Calculated properties

When the (111) surface of Si(CN2)2 (P-4n2) is calculated with r2SCAN, the specific surface energy is 0.9 J m⁻².

When ZnInSb (Pnma) is calculated with r2SCAN+rVV10, the EFG tensor eigenvalue V_zz for Zn is 3.09 ×10²¹ V/m², the quadrupole asymmetry parameter for zinc is 0.08, the absolute value of the nuclear quadrupole coupling constant of zinc is 9.10 MHz, the max. NQR freq. (Zn) is 2.73 MHz, the EFG tensor eigenvalue V_zz for In is -4.32 ×10²¹ V/m² and the quadrupole asymmetry parameter for indium is 0.64.

When CaZnTi2O6 (C2/c) is calculated with r2SCAN, the conduction-band effective mass is 3.70 m_e.

When K4Li2TiGe4O13 (P4nc) is calculated with r2SCAN, the bulk modulus B_0 is 51 GPa.

When Cu3Au2Zn8 (Cmmm) is calculated with r2SCAN, the imaginary part of the interband dielectric function at 3 eV is 8.0 and the imaginary part of the interband dielectric function at 5 eV is 3.7.

We ran PBEsol on ordered Mg0.2Zn0.8 (I4/m) and found that its ρλ figure of merit for c-axis transport is 7.779 10⁻¹⁶ Ω m².

We ran r2SCAN on WMo2O6 (P42/mnm) and found that its T_N is 209 K, its magnetic transition temperature from mean-field theory (MFT) is 530 K, its Θ_CW is -698 K, its spin wave (SW) bandwidth W_SW is 81 meV and its maximum magnon velocity is 31 km s⁻¹.

We ran r2SCAN on Cs2K2Mg4SbP3 (I4mm) and found that its harmonic average of the effective mass of holes over crystal directions is 0.710 m_e.

When Ca2Ir2Al (C2/c) is calculated with r2SCAN, the N(E_F) with SOC is 0.61 per eV per atom and the atomization energy per atom with SOC is 4.76 eV atom⁻¹.

When Hf3CuAl3Ge2 (P-62m) is calculated with r2SCAN, the G is 74.6 GPa, the modulus of elasticity is 189 GPa, the Poisson's coefficient ν is 0.27, the density is 9.18 g/cm3, the bulk modulus (K) is 136 GPa and the universal anisotropy factor A_U is 0.29.

We ran r2SCAN+rVV10 on Ca4Bi2Te (I-42d) (at 600 K) and found that its κ_lat (a axis) is 0.76 W m-1 K-1, its LTC along the b-axis is 0.76 W m-1 K-1 and its c-axis lattice thermal conductivity is 0.78 W m-1 K-1.

When Sn2Si (P21/m) is calculated with r2SCAN, the density is 4.83 g/cm3, the decomposition energy ΔE_d (compound minus competing phases) is 56 meV/atom, the cohesive energy (E_coh) is 3.67 eV atom⁻¹ and the N(E_F) is 0.00 per eV per atom.

We ran PBEsol+DMFT on NbS2 (P42/mnm) (at 2.5 GPa) and found that its maximum PM-phase persistent d-shell moment is 0.139 μ_B, its instantaneous d-shell moment (maximum over sites) is 1.674 μ_B and its mass enhancement m*/m is 1.121.

We ran r2SCAN on the (001) surface of AgRh(SO4)2 (C2/m) (ending in half a plane of Ag over O) and found that its specific surface energy is 0.4 J m⁻².

We ran r2SCAN+U on Sr2CoPdO6 (P-1) and found that its largest sphere-integrated spin magnetic moment is 2.79 μ_B.

We ran r2SCAN on CaCoPtGe2 (I-4m2) (remark: metallic, and in good metals electrons carry most of the heat) and found that its Pugh ratio (K/G) is 1.98, its longitudinal elastic wave velocity (v_l) is 4.50 km s⁻¹, its shear-wave speed c_s is 2.48 km s⁻¹, its average elastic wave velocity v_m is 2.76 km s⁻¹, its Debye temperature T_D is 315 K and its minimum lattice thermal conductivity κ_min is 0.78 W m-1 K-1.

We ran r2SCAN on Sc4Hf3ZrN8 (R-3m) and found that its EFG tensor eigenvalue V_zz for Hf is -1.10 ×10²¹ V/m², its quadrupole asymmetry parameter for hafnium is 0.30, its absolute value of the nuclear quadrupole coupling constant of hafnium is 89.9 MHz, its max. NQR freq. (Hf) is 19.1 MHz, its EFG tensor eigenvalue V_zz for Zr is 0.23 ×10²¹ V/m² and its quadrupole asymmetry parameter for zirconium is 0.00.

We ran r2SCAN with HSE06 band edges on Ti vacancy in geikielite (MgTiO3) (R-3) (in the growth that favours it most) and found that its E_f(q = +4, E_F = E_VBM) is 2.00 eV, its E_f(q = +3, E_F = E_VBM) is 2.71 eV, its E_f(q = +1, E_F = E_VBM) is 4.20 eV, its E_f(q = 0, E_F = E_VBM) is 6.03 eV and its E_f(q = -1, E_F = E_VBM) is 8.64 eV.

We ran r2SCAN on CaNi3Ge2 (P63/mmc) and found that its lightness (L*) is 76, its a* coordinate in CIELAB color space is 2, its yellowness (b*) is 11 and its CIE 1976 a,b chroma is 11.

When Ba2AgAuSb2 (P-6m2) is calculated with HSE06, the density of states within about 0.2 eV of the Fermi energy is 0.015 states/eV per atom.

We ran HSE06 on an As substitutional on N complexed with a Mg substitutional on Ga in alpha-GaN (remark: As_N–Mg_Ga can rearrange into a lower defect) and found that its net magnetic moment of the defect with charge 0 is 1 μ_B and its net magnetic moment of the defect with charge -1 is 0 μ_B.

We ran r2SCAN+rVV10 on Pm-3n V3Sb(111) on P63/mmc MoTe2(0001) (remark: this method failed a lab check: work of separation) and found that its W_sep is 1.56 J m⁻².

We ran r2SCAN on Mg5Pd6Cu (Immm) and found that its lightness (L*) is 82, its a* coordinate in CIELAB color space is 3, its yellowness (b*) is 5 and its CIE 1976 a,b chroma is 6.

We ran r2SCAN on V5Mo3 (P4/mmm) and found that its imaginary part of the interband dielectric function at 3 eV is 21 and its imaginary part of the interband dielectric function at 5 eV is 14.

We ran r2SCAN+rVV10 on SbCl3F6 (Cmce) and found that its convex hull distance ΔE_hull is 0.0 meV/atom, its cohesive energy (E_coh) is 2.87 eV atom⁻¹, its density is 3.27 g/cm3 and its formation energy with SOC is -1.664 eV atom⁻¹.

We ran r2SCAN on the Sc3Si5/Ge(100) interface and found that its energy per unit interface area is 0.33 J m⁻².

When HfPdAu (P4/nmm) is calculated with r2SCAN, the 5d-projected electron count per Hf site in the occupied bands is 3.0, the centroid of the occupied Hf 5d PDOS (E_F = 0) is -3.04 eV, the 4d-projected electron count per Pd site in the occupied bands is 9.2, the centroid of the occupied Pd 4d PDOS (E_F = 0) is -3.50 eV, the 5d-projected electron count per Au site in the occupied bands is 9.5 and the centroid of the occupied Au 5d PDOS (E_F = 0) is -5.37 eV.

When a Sc substitutional on Zn in rutile ZnF2 is calculated with r2SCAN with HSE06 band edges (remark: further charges may be stable), the unpaired-spin count for q = +1 is 0.00 and the unpaired-spin count for q = 0 is 1.

We ran r2SCAN+rVV10 with HSE06 band edges on the As vacancy in Sr4As2O (I4/mmm) (in the growth that favours it most) (remark: further charges may be stable) and found that its E_f(q = +3, E_F = E_VBM) is -1.83 eV, its E_f(q = +2, E_F = E_VBM) is -1.78 eV, its E_f(q = +1, E_F = E_VBM) is -0.87 eV and its E_f(q = 0, E_F = E_VBM) is 0.96 eV.

When δ-TiH2 is calculated with r2SCAN+D3, the cell parameter a is 4.376 Å. In experiments on TiH2 (Fm-3m), a = 4.432 Å (diffraction).

We ran r2SCAN+SOC on free holes in beta′-Mg9Si5 (remark: The undoped crystal's own electrons and holes change the coefficient by 10 μV/K or more up to 10¹⁹ per cm³ at 300 K, up to 10¹⁹ at 600 K and up to 10²⁰ at 900 K, and the second set's often at heavier doping and lower temperature too. Those values, of which some even have their sign reversed, hang on the gap, and on giving electrons and holes the same relaxation time. r2SCAN usually makes a gap too narrow. HSE06 gives these bands a gap of 0.17 eV) and found that its (PF/τ)_max (300 K) is 16 ×10¹⁰ W/(m K² s) and its (PF/τ)_max (600 K) is 43 ×10¹⁰ W/(m K² s).

When Sr2Pd4GaSn3 (P-4m2) is calculated with r2SCAN, the N(E_F) with SOC is 0.51 per eV per atom.